formula  symmetry  case  theory  result  measured
ScPdPtGa  F-43m  -  DFT-r2SCAN  interband ε2 (0.5 eV) 48; interband ε2 (0.75 eV) 61; interband ε2 (1 eV) 20; interband ε2 (1.25 eV) 15; interband ε2 (1.5 eV) 14; interband ε2 (2 eV) 8.1  -
Zn₂Mg₃Se₅  R3̄m  -  PBEsol+U  hole mass (harmonic mean over directions) 0.546 m_e  -
NbSe2  P63/mmc  V substituting for Nb (site 1 of 2), 1 in 12  HSE06+D3(BJ)  density of states within about 0.4 eV of the Fermi level 0.347 states/eV per atom; spin polarisation near the Fermi level -30.46 %; net spin moment of the cell 2.843 μB; largest spin moment on one atom 1.914 μB  -
UPd₂K₂Se₄  C2/m  T = 300 K  r2SCAN+rVV10  cubic forces at classical thermal displacements percent of harmonic 25; four phonon percent of heat carrying phonons scattering 10; tunnelling percent of conductivity 9  -
YAlTeO6  P-31c  -  DFT-r2SCAN  bulk over shear modulus 1.92; longitudinal sound speed 7.28 km/s; transverse sound speed 4.04 km/s; mean sound speed 4.50 km/s; Debye temperature 587 K; minimum lattice thermal conductivity 1.6 W/(m K)  -
TbTe₃  Cmcm  -  r2SCAN+rVV10  elastic constant (C44) 14.9 GPa; elastic constant (C55) 54.7 GPa; elastic constant (C66) 15.7 GPa  -
SnTe  Pnma  under 2 GPa  rVV10  calculated band gap 0.00 eV  SnTe (Fm-3m) at ambient pressure: band gap 0.2 eV
Na3Cd2SbO6  C2/m  -  DFT-r2SCAN  electrons per atom (filled shells, Cd 4d) 10; band centre from the valence band top (filled shells, Cd 4d) -6.40 eV; electrons per atom (filled shells, Sb 5s) 0.7; band centre from the valence band top (filled shells, Sb 5s) -7.43 eV; electrons per atom (filled shells, Sb 5p) 1.1; band centre from the valence band top (filled shells, Sb 5p) -3.91 eV  -
film of P6₃/mmc Ti₂AlN(0001) on Fm3̄m Ir(111)  -  -  r2SCAN+rVV10  work of separation 6.54 J/m²; shortest distance across 2.40 Å; contact potential -0.71 eV  -
BiSi₂O₄  P1̄  -  DFT-r2SCAN  volume 18.6 Å³/atom  -
AlHgCl₄  P1̄  -  r2SCAN+rVV10  volume 26.4 Å³/atom  -
LiNi₄Sb  C2/m  -  DFT (LDA)  volume 11.6 Å³/atom  -